DFT results

Compound, Space group, System, Functional, Remark, Mean atomic volume [Å^3/atom], lab value
Mn2Fe3Ni2, #12, -, PET-OMat-S (machine-learned potential), not the ground state, 11.2, -
Ba2Zn2BiSbF2, #99, -, HSE06, -, 24.9, -
Rb2CdGeI6, #148, -, r2SCAN+rVV10, -, 39.8, -
Ca6Cu2Si7, #12, -, r2SCAN, -, 20.9, -
ordered Ga0.5Al0.5As0.75Sb0.25, #5, (001) in-plane biaxial strain of -3%, r2SCAN, -, 23.4, -
ordered Mg0.5Zn0.5Se, #115, -, r2SCAN, -, 24.5, -
Ge2Te, #59, -, r2SCAN+rVV10, -, 26.8, -
CeCoB4, #139, -, r2SCAN, -, 10.2, -
L10 TaIr, -, -, mBEEF, -, 15.3, TaIr (Pmma): volume 15.47 Å³/atom (diffraction)
nickel monoboride (NiB), #63, -, RPBE, -, 8.3, volume 8.02 Å³/atom (diffraction)
AcPtBi, Pnma, -, r2SCAN, -, 28.7, -
Ir2Te, #194, -, MS0, -, 18.0, -
Be4Si3CN8, #5, -, r2SCAN+D3(BJ), -, 8.0, -
Hf5C4O, #71, -, GAM, -, 12.3, -
RbSbSe2, #15, -, r2SCANh, -, 36.9, -
AgSbSe2, R-3m, -, r2SCAN+rVV10, -, 23.4, -
AgAuNb4Br4F24, #2, -, rev-vdW-DF2, -, 17.6, -
RbMgSb, #129, -, PBEsol, -, 33.3, -
CdZn3O4, P-4m2, -, PET-OMat-S+D3(BJ) (machine-learned potential), -, 13.1, -
TlGeSe3, #167, -, r2SCAN, -, 31.5, -
Sc2SnTe4, #12, -, r2SCAN+rVV10, -, 31.3, -
MnPd2Co, #139, -, SevenNet-l3i5 (machine-learned potential), -, 14.1, -
CaZnP, #12, [010] axis strained uniaxially by +2%, HSE06, -, 21.6, -
ordered Hg0.5Zn0.5S0.25Te0.75, #6, -, LDA, -, 27.6, -
PtNi2Si4, #166, -, HSE06, -, 13.5, -
PtAs2, Pa-3, -, PBE, -, 18.6, volume 17.70 Å³/atom (diffraction)
ScZrPtZn, #47, -, r2SCAN, -, 18.2, -
BaAg2Si2, I4/mmm, -, PBEsol, -, 20.9, -
lanthanum gallate (LaGaO3), #11, -, r2SCAN, -, 14.0, LaGaO3 (Pnma): volume 11.74 Å³/atom (diffraction)
Li5CrBr8, Cmmm, -, r2SCAN+U, -, 23.1, -
Cs2K(CO3)2, #12, -, r2SCAN, -, 18.1, -
BaMg2AgIn, #107, -, r2SCAN, -, 28.4, -